Li2TlGaS4 in I-4
functional: DFT-r2SCAN
remark: without LO-TO splitting
maximum zone-center phonon frequency (no LO-TO splitting): 394 1/cm

tetragonal AlGaSrSe4 in P4/nbm
functional: MACE-MPA-0 (machine-learned potential)
remark: without LO-TO splitting
maximum zone-center phonon frequency (no LO-TO splitting): 375 1/cm

SrScAlTeSe3 in Aem2
functional: PET-OMAD-S (machine-learned potential)
remark: without LO-TO splitting
maximum zone-center phonon frequency (no LO-TO splitting): 377 1/cm

cubic HgMo3 in Pm-3n
functional: DFT-PBEsol
remark: without LO-TO splitting
maximum zone-center phonon frequency (no LO-TO splitting): 212 1/cm

rhombohedral SnPbTe2 in R3m
functional: r2SCAN+rVV10
remark: without LO-TO splitting
maximum zone-center phonon frequency (no LO-TO splitting): 138 1/cm
measured: Pb0.5Sn0.5Te (alloy, cubic rocksalt, Fm-3m): highest zone-centre phonon 29.04 cm⁻¹ (5 K, inelastic neutron scattering)

triclinic AgGeF6 in P-1
functional: DFT-r2SCAN
remark: without LO-TO splitting
maximum zone-center phonon frequency (no LO-TO splitting): 662 1/cm

tetragonal GaAuSe2 in I-42m
functional: r2SCAN+rVV10
remark: without LO-TO splitting
maximum zone-center phonon frequency (no LO-TO splitting): 255 1/cm

Heusler GaCo2Fe, (001) plane strained biaxially by +2.4%, remaining dimensions unchanged
functional: DFT-PBEsol
remark: without LO-TO splitting
maximum zone-center phonon frequency (no LO-TO splitting): 241 1/cm

trigonal Ga2ZnAg2 in P-3m1
functional: DFT-PBEsol
remark: without LO-TO splitting
maximum zone-center phonon frequency (no LO-TO splitting): 216 1/cm

orthorhombic Zn4SSeTe2 in Amm2
functional: Stillinger-Weber (force field)
remark: without LO-TO splitting
maximum zone-center phonon frequency (no LO-TO splitting): 416 1/cm

tetragonal Sr2Ca2SbBiO in I4mm
functional: SevenNet-0+D3(BJ) (machine-learned potential)
remark: without LO-TO splitting
maximum zone-center phonon frequency (no LO-TO splitting): 217 1/cm

orthorhombic Ni2Cu2RhTa in Imm2
functional: PET-OMat-S (machine-learned potential)
remark: without LO-TO splitting
maximum zone-center phonon frequency (no LO-TO splitting): 409 1/cm